- FeGe (P6/mmm, in an antiferromagnetic double cone, below 60 K): direction of the moments (experimental) mostly along c